[r²SCAN] Y4C2BiSb (space group P-6m2) (remark: metallic, and in good metals electrons carry most of the heat): Pugh ratio (K/G) = 1.95, longitudinal sound velocity = 4.72 km s⁻¹, shear wave velocity = 2.61 km s⁻¹, mean acoustic wave velocity = 2.90 km s⁻¹, characteristic Debye temperature Θ = 306 K, minimum lattice thermal conductivity = 0.69 W/m·K
[r2SCAN+rVV10] FeC4O4 (space group Ibam), lattice parameters set to RuC4O4 values: frequency of the lowest Γ-point optical mode (negative values denote imaginary frequencies) = 29.21 cm-1
[r²SCAN] TiTaN (space group P3m1): ρ = 10.48 g/cm³, density of states at the Fermi level = 0.26 per eV per atom
[r²SCAN] AlN, Li dopant on an Al site complexed with a Li dopant on an Al site (remark: Li_Al–Li_Al can rearrange into a lower defect): pairing energy (Li_Al′ + Li_Al^{×} ⇌ (Li_Al–Li_Al)′, positive if bound) = 0.30 eV, pairing energy (Li_Al′ + Li_Al′ ⇌ (Li_Al–Li_Al)′′, positive if bound) = -0.26 eV, pairing energy (Li_Al′′ + Li_Al′ ⇌ (Li_Al–Li_Al)′′′, positive if bound) = -0.62 eV
[r2SCAN+rVV10] Sr2PaS4 (space group Pbam): Vzz(Sr) = 3.80 ×10²¹ V/m², asymmetry parameter η of the Sr EFG tensor = 0.76, absolute value of eQV_zz/h at the strontium nucleus = 28.0 MHz, highest NQR transition frequency for Sr = 4.44 MHz
[r²SCAN] half-Heusler HfIrSb: largest phonon frequency in the Brillouin zone = 207 cm-1, maximum ωLO(Γ) = 204 cm-1, DOS-weighted average phonon frequency ωav = 144 cm-1, Debye temp. (from avg. phonon frequency) = 277 K, maximum phonon gap = 0 cm-1, E_ZPE = 26.8 meV per atom
[r²SCAN] Sr3Si4P6 (space group P2_1/m) (remark: has imaginary modes): most negative vibrational frequency of the lattice = -75 cm-1, largest phonon frequency in the Brillouin zone = 517 cm-1, maximum ωLO(Γ) = 517 cm-1
[r²SCAN] L12 NdPt3: 5d-projected electron count per Nd site in the occupied bands = 2.3, occupied Nd 5d band centre relative to EF = -3.38 eV, 5d-projected electron count per Pt site in the occupied bands = 9.0, occupied Pt 5d band centre relative to EF = -2.78 eV
[r²SCAN] Ba2Ga3Ge (space group P-6m2): net spin moment = 0.00 Bohr magnetons per atom
[r2SCAN+rVV10] Rb3LaDy2Te6 (space group C2/m): hole eff. mass (a direction) = 0.44 m0, mh* (∥ b) = 0.44 m0, mh* (⊥ ab plane) = 2.7 m0
[band alignment (HSE06, as a correction to r2SCAN+rVV10)] CsTbBr4 (space group P-1), (0 1 0)-oriented surface, against: Si (remark: about 0.7 eV less on a face of like energy; 4f levels left out): electron barrier height Φe from Si at the most stable surface calculated with HSE06 = 1.95 eV
[r2SCAN+U] Sr3Mn2MoO9 (space group P-3m1): dNN(Mo–O) = 1.91 Å, dNN(Mn–O) = 1.94 Å, dNN(Sr–O) = 2.69 Å
[r2SCAN+U+rVV10] ZnVCl4 (space group P2/m): calculated minimum vertical gap between the valence and conduction bands = 3.09 eV
[r²SCAN] pyrite-type SiAs2: formation energy from the elements = 0.03 eV/atom [lab value: SiAs2 (Pbam): formation enthalpy -11.1 kJ/mol, or -0.03835 eV/atom (298 K, direct synthesis drop calorimetry)]
[r2SCAN + SOC] RuSbP (space group Pmn2_1), conduction electrons (remark: The undoped crystal's own electrons and holes change the coefficient by 10 μV/K or more up to 10¹⁸ per cm³ at 300 K, up to 10²⁰ at 600 K and up to 10²⁰ at 900 K, and the second set's often at heavier doping and lower temperature too. Those values hang on the gap, and on giving electrons and holes the same relaxation time. r2SCAN usually makes a gap too narrow. HSE06 gives these bands a gap of 0.61 eV): peak τ-scaled power factor σS²/τ at room temperature = 8.9 ×10¹⁰ W/(m K² s), peak τ-scaled power factor σS²/τ at 600 K = 27 ×10¹⁰ W/(m K² s), peak τ-scaled power factor σS²/τ at 900 K = 51 ×10¹⁰ W/(m K² s)
[r2SCAN+rVV10] NdSBr (space group P2_1/c): incompressibility = 45 GPa